{"formula": "MgZn2Cd2Te5", "sg": "No. 1", "xc": "PBEsol", "energy of formation [eV per atom]": -0.47}
{"formula": "NiPdCu8In2", "sg": "No. 71", "xc": "HSEsol", "volume [Å³ per atom]": 13.1}
{"formula": "NaMg3(HAsO4)2(AsO4)", "sg": "C2/c", "xc": "r2SCAN", "distance to the next valence band [eV]": 0.00}
{"formula": "Ba2YInSe5", "sg": "No. 36", "xc": "SCAN", "calculated band gap [eV]": 1.56, "observed": "band gap = 2.31 eV (powder, diffuse reflectance)"}
{"formula": "ScMn3Pt12", "sg": "P4/mmm", "xc": "r2SCAN", "plasma frequency [eV]": 4.68, "rms Fermi velocity [×10⁵ m/s]": 4.11, "resistivity times mean free path [×10⁻¹⁶ Ω m²]": 10.4, "lowest plasma frequency [eV]": 4.28, "highest plasma frequency [eV]": 4.87, "resistivity times mean free path along best axis [×10⁻¹⁶ Ω m²]": 9.77}
{"formula": "Cu2ZnSiTeS3", "sg": "No. 8", "xc": "r2SCAN + spin-orbit coupling", "remark": "The undoped crystal's own electrons and holes change the coefficient by 10 μV/K or more up to 10¹⁸ per cm³ at 900 K, and the second set's often at heavier doping and lower temperature too. Those values hang on the gap, and on giving electrons and holes the same relaxation time. r2SCAN usually makes a gap too narrow. HSE06 gives these bands a gap of 1.84 eV", "undoped Seebeck coefficient with scattering by density of states (600 K) [μV/K]": -944, "undoped Seebeck coefficient with scattering by density of states (900 K) [μV/K]": -625}
{"formula": "AgMnF6", "sg": "No. 2", "case": "300 K", "xc": "r2SCAN+U", "median free path (heat carriers) [nm]": 10, "median speed (heat carriers) [km/s]": 2.4, "median lifetime (heat carriers) [ps]": 4.0}
{"formula": "In2SbSe", "sg": "No. 123", "xc": "LDA", "lowest optical phonon at the zone centre (negative if imaginary) [cm⁻¹]": 23.86}
{"formula": "TbPt2Si", "sg": "Pnma", "xc": "r2SCAN", "colour CIELAB (L*)": 77, "colour CIELAB (a*)": -2, "colour CIELAB (b*)": 3, "colour CIELAB (C*)": 4}
{"formula": "GdTa3O9", "sg": "No. 62", "xc": "r2SCAN", "energy of formation [eV per atom]": -3.28}
{"formula": "amorphous Zn54Ge26W20 oxide", "xc": "r2SCAN+rVV10", "remark": "a learned potential made the glass; this method failed its lab check; its conductivities tend to be low", "Allen-Feldman thermal conductivity (600 K) [W/(m K)]": 0.654}
{"formula": "W2Cr3Mn", "sg": "No. 166", "xc": "r2SCAN", "remark": "With all its spins parallel, the crystal lies 2.4 meV per spin above this order in r2SCAN, which is far more than in the model. So its spins don't follow the model, and none of these values can be relied on", "mean spins with what they induce (Mn) [μB]": 3.18}
{"formula": "benitoite-type TlGe3TaO9", "xc": "r2SCAN", "calculated band gap [eV]": 4.40}
{"formula": "MgIr2Sn", "sg": "Fm-3m", "xc": "r2SCAN", "states at the Fermi level per eV per atom of its element (Ir 5d)": 0.62, "states at the Fermi level per eV per atom of its element (Sn 5s)": 0.018, "states at the Fermi level per eV per atom of its element (Sn 5p)": 0.20}
{"formula": "SrRhF5", "sg": "C2/c", "xc": "HSE06", "calculated band gap [eV]": 2.96}
{"formula": "cubic Si(110) covered by C-type Tm2O3(110)", "xc": "r2SCAN+rVV10", "work of separation [J/m²]": 2.08, "shortest distance across [Å]": 1.71, "interface dipole [eV]": -3.23}
{"formula": "Cu2GaBTe4", "sg": "No. 82", "xc": "PBEsol", "elastic constant C33 [GPa]": 95.06, "elastic constant C44 [GPa]": 43.38, "highest zone-centre vibration of the computed cell [cm⁻¹]": 491.2, "Poisson's ratio (Hill average)": 0.285, "longitudinal speed of sound in a polycrystal [km/s]": 4.204, "transverse speed of sound in a polycrystal [km/s]": 2.306}
{"formula": "Lu2Ge2O7", "sg": "P41212", "xc": "r2SCAN", "mean Bader basin volume (Lu) [Å³]": 11.8, "mean Bader basin volume (Ge) [Å³]": 7.8, "mean Bader basin volume (O) [Å³]": 14.2}
{"formula": "LiNpSnCl6", "sg": "P-31c", "xc": "r2SCAN+rVV10", "effective density of valence states at 300 K [per cm³]": 7.8e+20, "distance to the next valence band of its spin [eV]": 0.00, "distance to the valence top of the other spin [eV]": 1.35}
{"formula": "Sr5InSi2", "sg": "I4/mcm", "xc": "r2SCAN", "bulk modulus [GPa]": 30}
{"formula": "Ba2AgIn3Ga4", "sg": "P-4m2", "xc": "r2SCAN", "nearest neighbours (In–Ga) [Å]": 2.76, "nearest neighbours (Ag–Ga) [Å]": 2.77, "nearest neighbours (Ba–In) [Å]": 3.60}
{"formula": "V6O5F19", "sg": "No. 1", "xc": "r2SCAN+U+rVV10", "hole mass (along [110]) [m_e]": 6.5, "hole mass (along [1−10]) [m_e]": 15}
{"formula": "Ti2Ni4GaAl", "sg": "No. 164", "xc": "r2SCAN", "resistivity times mean free path along worst axis [×10⁻¹⁶ Ω m²]": 15.4}
{"formula": "CePd2Si2", "sg": "No. 139", "xc": "r2SCAN", "shear modulus [GPa]": 60.0, "Young's modulus [GPa]": 155, "Poisson ratio": 0.30, "density [g/cm³]": 7.66, "hydrostatic bulk modulus [GPa]": 125, "universal anisotropy index": 0.27}